{"compound": "wurtzite zinc selenide (ZnSe)", "space_group": "P63mc", "system": "P = 3 GPa", "method": "PET-OMAD-S (machine-learned potential)", "lowest optical phonon frequency at Γ (imaginary shown as negative) [cm^-1]": 46.45, "αV/3 (300 K) [ppm/°C]": 5.332, "CTE perpendicular to c at 300 K [ppm/°C]": 6.063, "linear expansion coefficient α∥c at 300 K [ppm/°C]": 3.870, "Grüneisen γ(300 K)": 0.658, "isobaric heat capacity Cp at T = 300 K [J/(mol K)]": 47.14, "experiment": "ZnSe (F-43m) at ambient pressure: linear thermal expansion coefficient = 7.7 10⁻⁶/K (Kodak Irtran 4), linear thermal expansion coefficient = 7.2 10⁻⁶/K (300 K), linear thermal expansion coefficient = 7.8 10⁻⁶/K (300 K, handbook value), Grüneisen parameter = 0.75 (high-temperature value, thermal expansion), heat capacity = 49 J/(mol K) (300 K)"}
{"compound": "orthorhombic Al2GaMgBa", "space_group": "Imm2", "method": "DFT (r2SCAN)", "formation energy relative to the convex hull [meV/atom]": 4, "cohesive energy per atom [eV per atom]": 3.08, "DOS at the Fermi level [per eV per atom]": 0.36, "γ_band [mJ/(mol K²)]": 4.25, "density ρ [g/cc]": 3.87}
{"compound": "monoclinic V2OF4", "space_group": "C2/c", "method": "r2SCAN+U", "molar heat capacity at constant volume at 50 K [J/(mol K)]": 16.1, "molar heat capacity at constant volume at 100 K [J/(mol K)]": 56.0, "molar heat capacity at constant volume at 200 K [J/(mol K)]": 114.8, "molar heat capacity at constant volume at 298 K [J/(mol K)]": 141.4, "molar heat capacity at constant volume at 600 K [J/(mol K)]": 165.2, "molar heat capacity at constant volume at 1000 K [J/(mol K)]": 170.8}
{"compound": "monoclinic Gd2Ca3Sb3O14", "space_group": "C2/m", "method": "DFT (r2SCAN)", "formation energy relative to the convex hull [meV/atom]": 41, "cohesive energy per atom [eV per atom]": 5.39, "DOS at the Fermi level [per eV per atom]": 0.32, "γ_band [mJ/(mol K²)]": 16.7, "density ρ [g/cc]": 5.87, "heat of formation with spin-orbit effects included [eV per atom]": -2.584}
{"compound": "monoclinic Sc6NS5", "space_group": "C2/m", "method": "DFT (r2SCAN)", "formation energy relative to the convex hull [meV/atom]": 52, "cohesive energy per atom [eV per atom]": 5.72, "DOS at the Fermi level [per eV per atom]": 0.45, "γ_band [mJ/(mol K²)]": 12.7, "density ρ [g/cc]": 3.68}
{"compound": "tetragonal Ir4Ni5", "space_group": "I4/mmm", "method": "DFT (r2SCAN)", "formation energy relative to the convex hull [meV/atom]": 75, "cohesive energy per atom [eV per atom]": 5.69, "DOS at the Fermi level [per eV per atom]": 1.27, "γ_band [mJ/(mol K²)]": 27.00, "density ρ [g/cc]": 15.88, "heat of formation with spin-orbit effects included [eV per atom]": 0.045}
{"compound": "La4Ni2Ga5", "space_group": "P2/m", "method": "DFT (r2SCAN)", "formation energy relative to the convex hull [meV/atom]": 163, "cohesive energy per atom [eV per atom]": 4.09, "DOS at the Fermi level [per eV per atom]": 0.85, "γ_band [mJ/(mol K²)]": 22.0, "density ρ [g/cc]": 6.57}
{"compound": "tetragonal Y3Se4", "space_group": "I4/mmm", "method": "r2SCAN+rVV10", "formation energy relative to the convex hull [meV/atom]": 36, "cohesive energy per atom [eV per atom]": 5.55, "DOS at the Fermi level [per eV per atom]": 0.25, "γ_band [mJ/(mol K²)]": 4.06, "density ρ [g/cc]": 5.24}
{"compound": "monoclinic Ni2Mg3Y4", "space_group": "P2/m", "method": "DFT (r2SCAN)", "formation energy relative to the convex hull [meV/atom]": 0.0, "cohesive energy per atom [eV per atom]": 3.68, "DOS at the Fermi level [per eV per atom]": 0.70, "γ_band [mJ/(mol K²)]": 14.85, "density ρ [g/cc]": 4.19}
{"compound": "Ba2InSbP", "space_group": "P21/m", "method": "r2SCAN+rVV10", "formation energy relative to the convex hull [meV/atom]": 100, "cohesive energy per atom [eV per atom]": 3.67, "DOS at the Fermi level [per eV per atom]": 0.51, "γ_band [mJ/(mol K²)]": 6.05, "density ρ [g/cc]": 4.96, "heat of formation with spin-orbit effects included [eV per atom]": -0.989}
{"compound": "monoclinic Al3CuPt", "space_group": "P21/m", "method": "DFT (r2SCAN)", "formation energy relative to the convex hull [meV/atom]": 88, "cohesive energy per atom [eV per atom]": 4.66, "DOS at the Fermi level [per eV per atom]": 0.28, "γ_band [mJ/(mol K²)]": 3.30, "density ρ [g/cc]": 7.36, "heat of formation with spin-orbit effects included [eV per atom]": -0.581}
{"compound": "cubic CoFe12Ge3", "space_group": "Pm-3m", "method": "DFT (r2SCAN)", "vibrational entropy at 50 K [J/(mol K)]": 34, "vibrational entropy at 100 K [J/(mol K)]": 133, "vibrational entropy at 200 K [J/(mol K)]": 328, "vibrational entropy at 298 K [J/(mol K)]": 469, "vibrational entropy at 600 K [J/(mol K)]": 736, "vibrational entropy at 1000 K [J/(mol K)]": 938}
{"compound": "orthorhombic Cu2CaSi", "space_group": "Cmcm", "method": "DFT (r2SCAN)", "formation energy relative to the convex hull [meV/atom]": 51, "cohesive energy per atom [eV per atom]": 3.93, "DOS at the Fermi level [per eV per atom]": 0.41, "γ_band [mJ/(mol K²)]": 3.84, "density ρ [g/cc]": 4.62}
{"compound": "hexagonal IrSc6Te2", "space_group": "P-62m", "method": "DFT (r2SCAN)", "formation energy relative to the convex hull [meV/atom]": 8, "cohesive energy per atom [eV per atom]": 4.89, "DOS at the Fermi level [per eV per atom]": 0.93, "γ_band [mJ/(mol K²)]": 19.80, "density ρ [g/cc]": 5.98, "heat of formation with spin-orbit effects included [eV per atom]": -0.906}
{"compound": "orthorhombic AlNi6B2", "space_group": "Immm", "method": "DFT (r2SCAN)", "formation energy relative to the convex hull [meV/atom]": 68, "cohesive energy per atom [eV per atom]": 5.21, "DOS at the Fermi level [per eV per atom]": 0.41, "γ_band [mJ/(mol K²)]": 8.73, "density ρ [g/cc]": 7.75}
{"compound": "orthorhombic In3IrRh2", "space_group": "Cmmm", "method": "DFT (r2SCAN)", "formation energy relative to the convex hull [meV/atom]": 33, "cohesive energy per atom [eV per atom]": 4.59, "DOS at the Fermi level [per eV per atom]": 0.55, "γ_band [mJ/(mol K²)]": 7.80, "density ρ [g/cc]": 12.42, "heat of formation with spin-orbit effects included [eV per atom]": -0.385}